1. NiMnIn2O6 [P21/c]: r²SCAN+U highest magnetic moment on any atom 2.73 μ_B, net magnetization 0.56 T, energy gain of the FM state over the most stable alternative spin configuration 9 meV per magnetic atom; vs experiment: ordered moment 3 μB (for Mn, 1.5 K, neutron powder diffraction)
2. Fe11Co3Rh2 [Pm-3m]: r2SCAN meta-GGA highest magnetic moment on any atom 3.03 μ_B, net magnetization 2.30 T, Fermi-level spin polarization magnitude 44 %, energy gain of the FM state over the most stable alternative spin configuration 262.7 meV per magnetic atom
3. Ba2Mn2CuP3 [P6_3/mmc]: r2SCAN meta-GGA highest magnetic moment on any atom 3.90 μ_B, net magnetization 0.00 T, Fermi-level spin polarization magnitude 0.0 %, energy gain of the FM state over the most stable alternative spin configuration -324 meV per magnetic atom
4. chi-WCo3: r2SCAN meta-GGA highest magnetic moment on any atom 1.13 μ_B, net magnetization 0.00 T, Fermi-level spin polarization magnitude 0.0 %, energy gain of the FM state over the most stable alternative spin configuration -24 meV per magnetic atom
5. Eu4BiSbO [I4mm]: r²SCAN+rVV10 highest magnetic moment on any atom 6.89 μ_B, net magnetization 1.63 T, Fermi-level spin polarization magnitude 100 %, energy gain of the FM state over the most stable alternative spin configuration 5 meV per magnetic atom
6. Sr4CaGaSi2 [I4/mcm]: r2SCAN meta-GGA highest magnetic moment on any atom 0.48 μ_B, net magnetization 0.00 T, Fermi-level spin polarization magnitude 0.0 %, energy gain of the FM state over the most stable alternative spin configuration -3.3 meV per magnetic atom
7. MnSiTeO6 [P312]: r²SCAN+U+rVV10 highest magnetic moment on any atom 4.34 μ_B, net magnetization 0.00 T, energy gain of the FM state over the most stable alternative spin configuration -3 meV per magnetic atom
8. RbMn2AlO6 [Cm]: r²SCAN+rVV10 (remark: the magnetic order is undecided) highest magnetic moment on any atom 2.55 μ_B, net magnetization 0.50 T, energy gain of the FM state over the most stable alternative spin configuration 0.0 meV per magnetic atom
9. NiMnS2 [R-3m]: r2SCAN meta-GGA highest magnetic moment on any atom 4.47 μ_B, net magnetization 1.26 T
10. ZrTaIr6B2 [Fm-3m]: r2SCAN meta-GGA highest magnetic moment on any atom 0.22 μ_B, net magnetization 0.03 T, Fermi-level spin polarization magnitude 20 %, energy gain of the FM state over the most stable alternative spin configuration 1 meV per magnetic atom
11. CsMnCoAs2 [P4/mmm]: r2SCAN meta-GGA highest magnetic moment on any atom 3.65 μ_B, net magnetization 0.00 T, Fermi-level spin polarization magnitude 0.0 %, energy gain of the FM state over the most stable alternative spin configuration -294 meV per magnetic atom
12. Ti2Cu5In [P4/mmm]: r2SCAN meta-GGA highest magnetic moment on any atom 0.57 μ_B, net magnetization 0.20 T, Fermi-level spin polarization magnitude 22 %, energy gain of the FM state over the most stable alternative spin configuration 11.4 meV per magnetic atom
13. YMnAl [Imma]: r²SCAN+rVV10 highest magnetic moment on any atom 3.80 μ_B, net magnetization 0.00 T, Fermi-level spin polarization magnitude 0.0 %, energy gain of the FM state over the most stable alternative spin configuration -63 meV per magnetic atom
14. K3TiCl2F4 [Pmna]: r²SCAN+U highest magnetic moment on any atom 0.68 μ_B, net magnetization 0.00 T, energy gain of the FM state over the most stable alternative spin configuration -10.8 meV per magnetic atom
15. Mg4Ni2PtO8 [Pmmm]: r²SCAN+U highest magnetic moment on any atom 1.65 μ_B, net magnetization 0.00 T, energy gain of the FM state over the most stable alternative spin configuration -83 meV per magnetic atom
16. Cs2Mn7As4Te2 [Cmm2]: r²SCAN+rVV10 (remark: the magnetic order is undecided) highest magnetic moment on any atom 4.14 μ_B, net magnetization 0.15 T
17. NaFeSe2 [Pna2_1]: r2SCAN meta-GGA highest magnetic moment on any atom 3.48 μ_B, net magnetization 0.00 T, energy gain of the FM state over the most stable alternative spin configuration -455 meV per magnetic atom
18. Mn3CrO8 [P1]: r²SCAN+U highest magnetic moment on any atom 2.68 μ_B, net magnetization 0.00 T, energy gain of the FM state over the most stable alternative spin configuration -13.5 meV per magnetic atom
19. Na2Co5I12 [P2/m]: r²SCAN+U (remark: the magnetic order is undecided) highest magnetic moment on any atom 2.65 μ_B, net magnetization 0.05 T, energy gain of the FM state over the most stable alternative spin configuration -1 meV per magnetic atom
20. MnSbO2(OH) [Cc]: r²SCAN+U highest magnetic moment on any atom 4.12 μ_B, net magnetization 0.00 T, energy gain of the FM state over the most stable alternative spin configuration -26 meV per magnetic atom
21. iron oxyhydroxide (FeO(OH)) [Pm]: r²SCAN+U (remark: the magnetic order is undecided) highest magnetic moment on any atom 3.92 μ_B, net magnetization 0.00 T, energy gain of the FM state over the most stable alternative spin configuration -158 meV per magnetic atom; vs experiment: FeO(OH) (α (goethite), Pnma): ordered moment 4 μB (for Fe); FeO(OH) (goethite, Pnma): saturation magnetisation 0.0025 T (weak moment from uncompensated spins at vacancies)
22. Ba2NiCoO6 [C2/m]: r²SCAN+U highest magnetic moment on any atom 0.94 μ_B, net magnetization 0.00 T, energy gain of the FM state over the most stable alternative spin configuration -1 meV per magnetic atom
23. CrFeCoGe [I-4m2]: r2SCAN meta-GGA highest magnetic moment on any atom 2.24 μ_B, net magnetization 0.00 T, Fermi-level spin polarization magnitude 0.0 %, energy gain of the FM state over the most stable alternative spin configuration -20 meV per magnetic atom; vs experiment: CrFeCoGe (F-43m): saturation moment per atom 0.75 μB (polycrystal, 5 K, M(H) in a PPMS)
24. Co6BP2 [P-62m]: r2SCAN meta-GGA highest magnetic moment on any atom 1.18 μ_B, net magnetization 0.71 T, Fermi-level spin polarization magnitude 83 %, energy gain of the FM state over the most stable alternative spin configuration 36.4 meV per magnetic atom
25. EuScIr4 [F-43m]: r2SCAN meta-GGA highest magnetic moment on any atom 6.62 μ_B, net magnetization 0.70 T, Fermi-level spin polarization magnitude 60 %, energy gain of the FM state over the most stable alternative spin configuration 29 meV per magnetic atom
26. Cs3NiO2(O2)2 [P-1]: r2SCAN meta-GGA highest magnetic moment on any atom 0.68 μ_B, net magnetization 0.16 T, energy gain of the FM state over the most stable alternative spin configuration 4 meV per magnetic atom
27. MgVO2 [C2/m]: PBE+D3 highest magnetic moment on any atom 1.84 μ_B, net magnetization 0.00 T, energy gain of the FM state over the most stable alternative spin configuration -257 meV per magnetic atom
28. CaMnTc2O6 [R3]: HSE06 hybrid DFT highest magnetic moment on any atom 4.09 μ_B, net magnetization 0.10 T, energy gain of the FM state over the most stable alternative spin configuration -100 meV per magnetic atom
29. BeAlVO4 [Cmcm]: r²SCAN+U highest magnetic moment on any atom 1.50 μ_B, net magnetization 0.00 T, energy gain of the FM state over the most stable alternative spin configuration -125 meV per magnetic atom
30. LiFeSiO4 [Pc]: r²SCAN+U+rVV10 highest magnetic moment on any atom 3.81 μ_B, net magnetization 0.00 T, energy gain of the FM state over the most stable alternative spin configuration -6 meV per magnetic atom
31. LiRuO3 [R3c]: r²SCAN+rVV10 highest magnetic moment on any atom 1.26 μ_B, net magnetization 0.00 T, energy gain of the FM state over the most stable alternative spin configuration -224 meV per magnetic atom
32. Cr2Be3Si [Cmcm]: r2SCAN meta-GGA highest magnetic moment on any atom 2.09 μ_B, net magnetization 0.00 T, Fermi-level spin polarization magnitude 0.0 %, energy gain of the FM state over the most stable alternative spin configuration -122 meV per magnetic atom